1. CuGaCl4 in P-42c, no. 112: r²SCAN Bader volume averaged over Cu sites 15.0 Å3, Bader volume averaged over Ga sites 11.1 Å3, Bader volume averaged over Cl sites 30.9 Å3
2. MgTa5C6 in C2/m, no. 12: r²SCAN (remark: metallic, and in good metals electrons carry most of the heat) B/G 1.35, longitudinal sound velocity 6.91 km/s, shear-wave speed cs 4.22 km/s, average acoustic velocity 4.66 km/s, TD 623 K, minimum lattice thermal conductivity 1.7 W m-1 K-1
3. Ti4CuN2 in Cmcm, no. 63: r²SCAN density ρ 5.60 g/cc, decomposition energy ΔEd (compound minus competing phases) 0 meV/atom, cohesive energy of the solid 5.85 eV/atom, electronic density of states at the Fermi level N(EF) 0.49 per eV per atom
4. Mn3AlB4 in Pmmm: r²SCAN elastic modulus c11 186 GPa, elastic modulus c12 44.7 GPa, elastic modulus c13 84.3 GPa, elastic modulus c22 452 GPa, elastic modulus c23 103 GPa, elastic modulus c33 379 GPa
5. CaAgI5Br in P1: PET-OMAD-S (machine-learned potential) lowest Γ-point phonon frequency excluding acoustic modes (imaginary reported as negative) 24.68 cm⁻¹
6. NbVO4 in I41md: r2SCAN+U μ0M 0.35 T
7. Pm-3m KZnF3(110) on F-43m GaP(110): r2SCAN+rVV10 with HSE06 band edges valence band offset ΔEv (positive if lower in GaP) -2.96 eV, conduction band offset ΔEc (positive if lower in GaP) 1.21 eV
8. dysprosium(III) iodate in P21/c, no. 14, O vacancy (VO), 4e site (0.22, 0.21, 0.82), in equilibrium with the decomposition products of the host: r2SCAN with HSE06 band edges (remark: further charges may be stable) E_form at the VBM (q = +2) -2.01 eV, E_form at the VBM (q = +1) -0.36 eV, E_form at the VBM (q = 0) 1.71 eV
9. ScTc2 in Fd-3m: r²SCAN modulus of elasticity in shear 35 GPa, elastic modulus (E) 98 GPa
10. Ca6Se5 in C2/m: r2SCAN+rVV10 effective mass of holes at an angle of 2° to [101] 1.5 m₀, effective mass of holes at an angle of 2° to [10−1] 7.9 m₀, hole mass along the b-axis 8.8 m₀
11. β-trisilicon tetranitride, -2.4% uniaxial strain parallel to [0001]: GGA-PBEsol volume per atom 10 A^3/atom [experiment: unstrained Si3N4 (P63/m): volume = 10.40 Å³/atom (295 K, diffraction)]
12. Sr2GeO4 in Fddd, Ge vacancy, in the growth that favours it most: r2SCAN with HSE06 band edges (remark: further charges may be stable) E_form at the VBM (q = -3) 14.91 eV, E_form at the VBM (q = -4) 19.40 eV
13. C5H4N2O3Te2 in P-1, no. 2: HSE06+D3(BJ) (remark: doubtful) CBM effective mass 2.04 m₀
14. MgNiGe3As4 in P-1: r2SCAN+rVV10 volume per atom 21 A^3/atom
15. BaSr5Au6 in Cmmm, no. 65: r²SCAN imaginary part of the interband dielectric function at 0.5 eV 24, imaginary part of the interband dielectric function at 0.75 eV 8.4, imaginary part of the interband dielectric function at 1 eV 6.2, imaginary part of the interband dielectric function at 1.25 eV 5.6, imaginary part of the interband dielectric function at 1.5 eV 5.4, imaginary part of the interband dielectric function at 2 eV 5.1
16. Co(VO)2(PO4)2 in P21/c, no. 14: r2SCAN+U % change in a per 1% change in cell volume 0.13, percent change in lattice parameter b per 1% change in volume 0.41, percent expansion of the c axis for 1% volume expansion 0.52
17. ZnMoN2 in P63/mmc, no. 194, holes: HSE06 + SOC peak thermoelectric power factor per relaxation time at 300 K 3.3 ×10¹⁰ W/(m K² s), peak thermoelectric power factor per relaxation time at 600 K 11 ×10¹⁰ W/(m K² s)
18. ScInS2 in P63/mmc, no. 194: r²SCAN K0 52 GPa
19. FeCu2Al4 in I4/mmm, no. 139: r²SCAN elastic modulus c11 236 GPa, elastic modulus c12 27.6 GPa, elastic modulus c13 83.5 GPa, elastic modulus c33 220 GPa, elastic modulus c44 90.4 GPa, elastic modulus c66 46.3 GPa
20. Fr4NaCd3F12 in Im-3m, no. 229: HSE theoretical Eg (one spin channel) 6.47 eV
21. BaLa4Cu4FeO13 in P4/m, no. 83, at a temperature of 300 K: r2SCAN+U frequency at 50% cumulative lattice thermal conductivity 56 cm⁻¹, frequency at 90% cumulative lattice thermal conductivity 348 cm⁻¹
22. double perovskite Ba2MgUO6: r²SCAN theoretical energy band gap 2.3 eV
23. BiNpCl6 in R-3: r2SCAN+rVV10 shifted to the HSE06 gap photon energy hν at the 1 per micron onset of direct absorption 3.01 eV, theoretical onset–gap separation (E_onset − E_gap) 0.12 eV, photon energy hν at the 10 per micron onset of direct absorption 3.16 eV, α at 589 nm (direct transitions only) 0.00 per μm, photovoltaic efficiency limit of a 0.5 μm film from direct optical transitions 4.2 %
24. Ni3PdZn4 in R-3m: r²SCAN spin polarization at EF -12 %
25. Ti3Mo3Ge2Si in P-62m, no. 189: r2SCAN+SOC ΔHf -0.5 eV/atom
26. TiO in P1: r2SCAN+U elastic modulus c11 268 GPa, elastic modulus c12 96.6 GPa, elastic modulus c13 84.5 GPa, elastic modulus c22 275 GPa, elastic modulus c23 85.5 GPa, elastic modulus c33 255 GPa
27. ZnAlPS in R3m: PET-OMat-S (machine-learned potential) single-crystal elastic constant C44 37.01 GPa, Poisson's ratio (Voigt–Reuss–Hill average) 0.265, aggregate compressional wave velocity VP 6.404 km/s, transverse elastic wave velocity in the polycrystal 3.621 km/s, elastic-constant Debye temperature TD 437.9 K
28. Pt2Te3 in R-3c: r2SCAN+rVV10 density of states at the Fermi energy 0.45 per eV per atom
29. Ti5Ge3 in P63/mcm, no. 193: optB88-vdW magnetic moment 0.0 μB per atom
30. NbNiAl in Amm2, no. 38: r²SCAN plasma energy 2.31 eV, root-mean-square Fermi velocity 1.93 ×10⁵ m/s, ρ0λ product 19.2 ×10⁻¹⁶ Ω m², plasma frequency along the direction where it is lowest 1.74 eV, largest principal plasma frequency 2.64 eV, product of resistivity and electron mean free path along the most favourable axis 14.8 ×10⁻¹⁶ Ω m²
31. C12H10FN3O in P21: r2SCAN+rVV10 n-type DOS effective mass 13 m₀, CB effective density of states at 300 K 1.2e+21 cm^-3, energy separation between the two lowest conduction bands 0.00 eV, hole effective mass mh* 5.0 m₀, density of states effective mass of holes 4.1 m₀, VB effective density of states at 300 K 2.1e+20 cm^-3
32. MgVAsO6 in P-31c, no. 163: r²SCAN n-type DOS effective mass 1.9 m₀, CB effective density of states at 300 K 6.4e+19 cm^-3, energy separation between the two lowest conduction bands 0.00 eV, hole effective mass mh* 2.4 m₀, density of states effective mass of holes 8.9 m₀, VB effective density of states at 300 K 6.6e+20 cm^-3